| Compound | Space group | System | expt. | Functional | Remark | Result |
|---|---|---|---|---|---|---|
| LiO2 | Pbca | - | LiO2 (Fm-3m): volume 8.59 Å³/atom (diffraction) | MACE-MPA-0 (machine-learned potential) | doubtful: it relaxed to a cell whose proportions differ from the given one's by over 8% | volume 10.3 Å3/atom |
| ScHf2Al3 | Imma | - | - | r2SCAN+SOC | - | electronic density of states near the Fermi level (within about 0.4 eV) 0.698 states/eV per atom |
| zinc-blende GeSi | F-43m | Cr_Ge, in the growth regime where the defect forms most readily | - | r2SCAN with HSE06 band edges | - | formation energy ΔEf with the Fermi level at the center of the bandgap 3.07 eV |
| amorphous Ge41Sb7Se28S24 | - | - | - | r2SCAN+rVV10 | a learned potential made the glass | harmonic heat capacity at 500 K 0.357 kJ/(kg K); harmonic heat capacity at 600 K 0.360 kJ/(kg K) |
| Li4Tl3Sn | I4/mmm | - | - | DFT (r2SCAN) | - | Im ε_inter at ħω = 3 eV 1.8; Im ε_inter at ħω = 5 eV 4.9 |
| Mg2IrZn2 | C2/c | - | - | DFT (r2SCAN) | - | DOS at the Fermi level (SOC included) 0.41 per eV per atom; SOC-corrected cohesive energy 2.83 eV/atom |
| Sr3Zn3Ga | C2/m | (20-1) face | - | RPBE | relaxed again to a volume 9% larger than its try's | RPBE ΔE_ads(*C) 2.95 eV |
| La3Au8Al3 | Immm | - | - | DFT (r2SCAN) | - | formation energy -0.75 eV/atom |
| amorphous zirconium titanium oxide (Zr0.53Ti0.47O2) | - | - | - | r2SCAN+rVV10 | a learned potential made the glass | mass density (ρ) 4.728 g/cm3; elastic modulus 130 GPa; mean coordination of the cations 6.11; bond length averaged over all bonds 2.054 Å; formation energy relative to the pure elements -3.48 eV/atom |
| ScNi4Si | Cmmm | - | - | DFT (r2SCAN) | - | electric field gradient Vzz at Sc 4.59 ×10²¹ V/m²; EFG asymmetry (Sc) 0.24; abs(CQ) for Sc 24.4 MHz; frequency of the uppermost Sc NQR line 5.20 MHz; electric field gradient Vzz at Si 3.40 ×10²¹ V/m²; EFG asymmetry (Si) 0.58 |
| SnPbGe3Si3 | Pm | (001) in-plane biaxial strain of +1% | - | PET-OMAD-S (machine-learned potential) | - | minimum optical phonon frequency ω_min at the Γ point (imaginary modes negative) 41.11 cm-1 |
| a-SiNO (atomic ratio Si:N:O = 36.4:18.2:45.5) | - | holes trapped by the film itself, avg. over sites | - | hybrid DFT (HSE06) | this method missed its lab check in oxides; a learned potential made the glass; HSE06 spreads holes too much in silica | vertical transition level (+2 → +1) relative to the valence band maximum 3.48 eV; vertical transition level (+2 → +1), depth below the conduction band minimum 1.89 eV; vertical transition level (+1 → 0) relative to the valence band maximum 1.44 eV; vertical transition level (+1 → 0), depth below the conduction band minimum 4.02 eV |